Task: estimate the r²SCAN+D3(BJ)-ATM result for Sc4As3Se (Cmmm).
Answer: mean density of states in a window of roughly ±0.4 eV centred on EF 0.257 states/eV per atom

Task: estimate the rMS-RPBEl result for W at a substitutional site (WNi) in Ni (12.5% W doping).
Answer: mean density of states in a window of roughly ±0.4 eV centred on EF 1.056 states/eV per atom, spin polarization near EF -28.02 %, total magnetic moment per cell 1.657 Bohr magnetons and largest single-site spin moment (m_max) 0.879 Bohr magnetons

Q: What does revTPSS give for a Ga substitutional on B (GaB) in orthorhombic RuB2 (6.25% Ga doping)?
A: The mean density of states in a window of roughly ±0.4 eV centred on EF is 0.261 states/eV per atom.

Q: What does TM give for CrPt3 (No. 139) (↑↓↑↓ spin order)?
A: The mean density of states in a window of roughly ±0.4 eV centred on EF is 0.976 states/eV per atom, the largest single-site spin moment (m_max) is 2.592 Bohr magnetons and the energy relative to the ferromagnetically initialized state is -101.9 meV per Cr atom.
In the lab, CrPt3 (Pm-3m) shows an ordered moment of 2.88 μB (for Cr, polarized neutron diffraction).

Q: What does r2SCAN meta-GGA give for CaAu5Ga (No. 119)?
A: The mean density of states in a window of roughly ±0.4 eV centred on EF is 0.327 states/eV per atom.

Task: estimate the HSE06 hybrid DFT result for CaCl2-type RuO2 (No. 58).
Answer: mean density of states in a window of roughly ±0.4 eV centred on EF 0.224 states/eV per atom and ω_max(Γ) of the simulation cell 720.5 cm^-1

Task: estimate the DFT (PBEsol) result for a neutral Pt-site vacancy (v_{Pt}) (site 3 of 4) in V2Pt9Ag (No. 123) (24-atom simulation cell).
Answer: mean density of states in a window of roughly ±0.4 eV centred on EF 0.970 states/eV per atom, spin polarization near EF 12.61 %, total magnetic moment per cell 0.762 Bohr magnetons and largest single-site spin moment (m_max) 0.546 Bohr magnetons

Task: estimate the DFT-LDA result for Mg3La4Co2 (No. 10).
Answer: mean density of states in a window of roughly ±0.4 eV centred on EF 0.918 states/eV per atom

Q: What does HSE06 hybrid DFT give for Co8AgPd (C2/m) (remark: doubtful: the cell isn't fully relaxed)?
A: The mean density of states in a window of roughly ±0.4 eV centred on EF is 0.360 states/eV per atom, the spin polarization near EF is -38.43 % and the largest single-site spin moment (m_max) is 2.311 Bohr magnetons.

Task: estimate the MS-B86bl result for ZrNb2Ti3Ge2Si (No. 38).
Answer: mean density of states in a window of roughly ±0.4 eV centred on EF 0.526 states/eV per atom

Q: What does r2SCAN meta-GGA give for a Be substitutional on Sn (BeSn) in Cu3Au-type Pt3Sn (1-in-8 replacement)?
A: The mean density of states in a window of roughly ±0.4 eV centred on EF is 0.391 states/eV per atom.

Q: What does HSE06+D3(BJ) give for the neutral Ga self-interstitial (Ga_{i}) in Pt3GaO8 (No. 166) (24-atom simulation cell)?
A: The mean density of states in a window of roughly ±0.4 eV centred on EF is 0.294 states/eV per atom.

Task: estimate the r2SCAN meta-GGA result for WPtRhCo (No. 28) (2/2 superlattice).
Answer: mean density of states in a window of roughly ±0.4 eV centred on EF 0.637 states/eV per atom, spin polarization near EF -1.60 % and largest single-site spin moment (m_max) 1.544 Bohr magnetons

Task: estimate the r2SCAN meta-GGA result for a neutral Zr-site vacancy (VZr) (site 1 of 2) in ZrCuGa (No. 187) (36-atom simulation cell).
Answer: mean density of states in a window of roughly ±0.4 eV centred on EF 0.525 states/eV per atom

Task: estimate the r2SCAN meta-GGA result for Sc4Ni3PtPd4Zn2Cd2 (No. 42).
Answer: mean density of states in a window of roughly ±0.4 eV centred on EF 0.511 states/eV per atom and mixing energy relative to Sc2Pt2Pd2ZnCd and Sc2Ni2Pd2ZnCd in the P-4m2 structure 5.610 meV/atom

Task: estimate the DFT (PBEsol) result for a neutral Al-site vacancy (VAl) (next to 3 Al, 8 Cu and 1 Ga) in Cu7GaAl4 (No. 2) (24-atom simulation cell) (remark: doubtful).
Answer: mean density of states in a window of roughly ±0.4 eV centred on EF 0.247 states/eV per atom

Task: estimate the r²SCAN+rVV10 result for a Fe substitutional on Mn (FeMn) in Cu4MnTe4 (No. 121) (1-in-4 replacement).
Answer: mean density of states in a window of roughly ±0.4 eV centred on EF 0.443 states/eV per atom, spin polarization near EF 29.41 %, total magnetic moment per cell 14.15 Bohr magnetons and largest single-site spin moment (m_max) 4.103 Bohr magnetons

Task: estimate the LDA (VWN) result for a neutral Ir-site vacancy (VIr) in Y2IrNi (No. 225) (32-atom simulation cell).
Answer: mean density of states in a window of roughly ±0.4 eV centred on EF 0.572 states/eV per atom

Task: estimate the DFT-LDA result for Ta2Sn2S7Se (No. 156) (pressurized to 2 GPa).
Answer: mean density of states in a window of roughly ±0.4 eV centred on EF 0.285 states/eV per atom

Task: estimate the HSE06 hybrid DFT result for BaCaNb2B8 (No. 71).
Answer: mean density of states in a window of roughly ±0.4 eV centred on EF 0.227 states/eV per atom and ω_max(Γ) of the simulation cell 824.4 cm^-1

Task: estimate the WC result for Au3Ag (Cmmm).
Answer: mean density of states in a window of roughly ±0.4 eV centred on EF 0.302 states/eV per atom

Task: estimate the r²SCAN+SOC result for a Sc substitutional on Ti (ScTi) in Zr2TiSi2 (No. 127) (1-in-6 replacement).
Answer: mean density of states in a window of roughly ±0.4 eV centred on EF 0.802 states/eV per atom

Q: What does r²SCAN+D3(BJ)-ATM give for Nb3Cu2 (No. 139)?
A: The mean density of states in a window of roughly ±0.4 eV centred on EF is 0.564 states/eV per atom.

Q: What does MS0 give for VCr4Al (F-43m)?
A: The mean density of states in a window of roughly ±0.4 eV centred on EF is 0.559 states/eV per atom.

Task: estimate the SCAN+rVV10 result for Zr substituting for Nb (site 2 of 3) in Nb5Cr (Cmmm) (2.22% Zr) (remark: doubtful).
Answer: mean density of states in a window of roughly ±0.4 eV centred on EF 1.198 states/eV per atom

Task: estimate the SOGGA result for a neutral Ba interstitial in BaGa3Si (I4mm) (45-atom cell).
Answer: mean density of states in a window of roughly ±0.4 eV centred on EF 0.352 states/eV per atom

Task: estimate the rev-vdW-DF2 result for URe2 (Cmcm).
Answer: mean density of states in a window of roughly ±0.4 eV centred on EF 1.643 states/eV per atom

Q: What does r²SCAN+rVV10 give for an Al substitutional on Ga (Al_{Ga}) (site 2 of 2) in VGa3 (No. 139) (1-in-27 replacement)?
A: The mean density of states in a window of roughly ±0.4 eV centred on EF is 0.231 states/eV per atom.

Task: estimate the GAM result for RuCoNiAl3 (No. 99).
Answer: mean density of states in a window of roughly ±0.4 eV centred on EF 0.482 states/eV per atom

Task: estimate the DFT (PBEsol) result for Zr3TaC (No. 221).
Answer: mean density of states in a window of roughly ±0.4 eV centred on EF 0.939 states/eV per atom

Task: estimate the r²SCAN+SOC result for Y3Ru2Ag (No. 123).
Answer: mean density of states in a window of roughly ±0.4 eV centred on EF 0.488 states/eV per atom

Task: estimate the r²SCAN+SOC result for Pt5Ag6 (Cm).
Answer: mean density of states in a window of roughly ±0.4 eV centred on EF 0.515 states/eV per atom